| Crystal | Symmetry | Case | Method | Result | experimental value |
|---|---|---|---|---|---|
| AsB$_3$N$_2$ | I$\bar{4}$m2 | - | HSE06@PBE | calculated smallest direct gap 1.824 eV | - |
| Hf$_4$N$_5$Ti | R$\bar{3}$m | - | r2SCAN+rVV10 | lowest of the three principal plasma energies 7.26 eV; solar absorptance α$_s$ (flat surface) 13 %; plasmonic quality factor −ε$_1$/ε$_2$ at 633 nm 5.13; optical reflectance for 633 nm light 91 %; ΔR between polarizations at 633 nm 1 points | - |
| rhabdophane-type samarium(III) phosphate | - | - | DFT (r2SCAN) | volume 15.0 Å^3/atom | SmPO4 (P21/c): volume 11.76 Å³/atom (diffraction) |
| Co$_4$H | I4/mmm | - | DFT (r2SCAN) | ρ$_{calc}$ 8.69 g/cm³; energy relative to competing phases 83 meV/atom; cohesive energy per atom 4.17 eV per atom; density of states at the Fermi energy 0.74 per eV per atom | - |
| HfHg$_3$ | Pm$\bar{3}$m | - | DFT (r2SCAN) | total magnetic moment per atom 0.00 Bohr magnetons per atom | - |
| As$_2$Ga$_2$InSb | I$\bar{4}$m2 | - | MACE-MPA-0 (machine-learned potential) | stiffness matrix element C44 35.47 GPa; Poisson's ratio (Voigt–Reuss–Hill average) 0.291; theoretical Vickers hardness (H$_v$, empirical model) 3.753 GPa; v$_L$ (polycrystal) 4.016 km s⁻¹; aggregate shear-wave velocity V$_S$ 2.180 km s⁻¹; Debye temperature from elastic constants 239.0 K | - |
| CdO$_4$Pb$_3$ | P4mm | free-standing 2D crystal, 1L | rev-vdW-DF2 | cleavage energy E$_{cl}$ 0.31 J/m² | - |
| antimonic oxide | Fdd2 | - | DFT (r2SCAN) | ρ$_{calc}$ 6.31 g/cm³; cohesive energy per atom 4.10 eV per atom | Sb2O5 (C2/c): density 6.7 g/cm³, cohesive energy 4.2 eV per atom |
| GePd$_4$Si$_3$ | Pm | - | PET-MAD-S 1.6 (machine-learned potential) | Debye temperature from elastic constants 370.0 K | - |
| Co$_2$GeSc | Fm$\bar{3}$m | - | DFT (r2SCAN) | ρ$_{calc}$ 7.43 g/cm³; cohesive energy per atom 4.75 eV per atom; density of states at the Fermi energy 0.23 per eV per atom | - |
| dilithium cyanamide | I4/mmm | P = 3 GPa | PBE0 | calculated energy gap 5.74 eV | - |
| K3H(BH4)2 | P-3m1 | - | hybrid DFT (HSE06) | calculated E$_g$ (direct) 4.96 eV | - |
| Na$_2$O$_5$SnSr$_2$ | C2 | - | a learned potential, at 300 K with vibrations, on a structure that the potential relaxed and DFT didn't | mean atomic volume at T = 300 K from a machine-learned force field with lattice vibrations 14.72 Å^3/atom | - |
| Ti3MoAl2 | I4/mmm | - | DFT (r2SCAN) | ρ$_{calc}$ 5.10 g/cm³; energy relative to competing phases -5 meV/atom; cohesive energy per atom 4.87 eV per atom; density of states at the Fermi energy 0.37 per eV per atom | - |
| As$_3$Mn$_4$Tl | P4/mmm | - | DFT (r2SCAN) | ρ$_{calc}$ 6.18 g/cm³; cohesive energy per atom 3.31 eV per atom | - |
| GeMoTi | R3m | - | DFT (PBEsol) | ρ$_{calc}$ 7.452 g/cm³; ⟨d$_{NN}$⟩ 2.622 angstrom; lattice parameter a 3.036 angstrom; c lattice constant 18.13 angstrom; avg. NN distance at the Ge site (6 neighbors) 2.698 angstrom | - |
| Cd$_2$Pd$_2$Sr | I4/mmm | - | r2SCAN, from the optical spectrum | Drude plasma frequency 4.94 eV | - |
| LaPb$_3$ | Pm$\bar{3}$m | - | rev-vdW-DF2 | Voigt–Reuss–Hill shear modulus 16.77 GPa; VRH Young's modulus 44.87 GPa; stiffness matrix element C11 59.25 GPa; stiffness matrix element C12 39.54 GPa; stiffness matrix element C44 23.94 GPa; Poisson's ratio (Voigt–Reuss–Hill average) 0.338 | - |
| wurtzite AlN | P63mc | +0.5% biaxial strain in the (10-10) plane | PBE+D3(BJ) | directional harmonic mean hole mass ⟨1/m$_h$*⟩⁻¹ 0.663 m_e; strain-induced change in total energy 0.642 meV/atom; direction-averaged in-plane stress σ$_{ip}$ (positive for tension) 1.970 GPa | - |
| Ba4PbTe4S | R3m | - | hybrid DFT (HSE06) | calculated energy gap 2.37 eV | - |
| antiperovskite Mn$_3$NPd | - | - | DFT (r2SCAN) | total magnetic moment per atom 0.00 Bohr magnetons per atom | - |
| fergusonite LaNbO4 | C2/c | - | DFT (PBEsol) | Debye temperature from elastic constants 420.9 K | - |
| AgFeIn$_4$O$_8$ | F$\bar{4}$3m | - | r2SCAN+U | ρ$_{calc}$ 6.65 g/cm³ | - |
| CMoTi | I$\bar{4}$m2 | - | DFT (PBEsol) | resistivity ρ at 300 K 42.3 μΩ-cm | - |